When GaLiS2 (Pna21) is measured, the volume is 19.90 Å³/atom (diffraction). According to MACE-MPA-0 (machine-learned potential), GaLiS2 [I-42d, no. 122] has a cell volume per atom of 21 A^3/atom.
At the DFT (r2SCAN) level, NdSeF [P4/nmm] shows a cell volume per atom of 19 A^3/atom.
Experiment gives C6H13ClN2 (Cmc21) at ambient pressure a volume of 8.63 Å³/atom (295 K, diffraction). At the HSE06+D3(BJ) level, C6H13ClN2 [Cmc2_1, no. 36] (pressurized to 1 GPa) shows a cell volume per atom of 8 A^3/atom.
At the r²SCAN+U+rVV10 level, Al2MnCl8 [C2/c, no. 15] shows a cell volume per atom of 25 A^3/atom.
At the DFT (r2SCAN) level, Pb3AuLa [I4mm, no. 107] shows a cell volume per atom of 30 A^3/atom.
At the DFT-PBEsol level, Ba2Ag4InPb3 [P-4m2] shows a cell volume per atom of 27 A^3/atom.
According to DFT-PBEsol, In5N4P [R3m] (at 10 GPa) has a cell volume per atom of 16 A^3/atom.
According to DFT-PBEsol, BaAlGaSe4 [Ama2] (-1.5% uniaxial strain along [001]) has a cell volume per atom of 28 A^3/atom.
At the DFT (r2SCAN) level, Ga2Ru3Mo [P4/mmm, no. 123] shows a cell volume per atom of 14 A^3/atom.
At the DFT (r2SCAN) level, YNi4Ga [P-6m2] shows a cell volume per atom of 14 A^3/atom.
At the MACE-MPA-0 (machine-learned potential) level, Bi2ScBa7O2 [I4/mmm, no. 139] shows a cell volume per atom of 38 A^3/atom.
At the r²SCAN+rVV10 level, KRbCsSb [P-3m1, no. 164] shows a cell volume per atom of 47 A^3/atom.
According to DFT-PBEsol, ScZnCsF6 [P312, no. 149] has a cell volume per atom of 18 A^3/atom.
According to rVV10, ZrHfBr5Cl [Cm, no. 8] has a cell volume per atom of 30 A^3/atom.
In experiments on ZnCN2 (I-42d), the volume is 13.16 Å³/atom (293 K, diffraction). According to DFT-PBEsol, ZnCN2 [R-3m, no. 166] has a cell volume per atom of 10 A^3/atom.
According to r²SCAN+rVV10, CeCsS2Cl [P2_1/m, no. 11] has a cell volume per atom of 33 A^3/atom.
At the SCAN level, NbTaZrSi6 [P2, no. 3] shows a cell volume per atom of 15 A^3/atom.
At the DFT (r2SCAN) level, Zr2AlGe [P21/m] shows a cell volume per atom of 19 A^3/atom.
According to hybrid DFT (HSE06), SnHgAgCuSe4 [I-4, no. 82] has a cell volume per atom of 27 A^3/atom.
According to DFT-PBEsol, Sc2N [P-3m1, no. 164] has a cell volume per atom of 16 A^3/atom.
According to AM05, IrLaScSr2 [P4/mmm, no. 123] has a cell volume per atom of 37 A^3/atom.
At the r²SCAN+SOC level, Al4Cu2MoNb [P-4m2, no. 115] shows a cell volume per atom of 15 A^3/atom.
According to HSE12, hexagonal Ta2N [P-31m, no. 162] (+1.2% axial strain in the [1-100] direction) has a cell volume per atom of 13 A^3/atom.
According to r²SCAN+rVV10, AlGaSb2 [P-4m2, no. 115] has a cell volume per atom of 29 A^3/atom.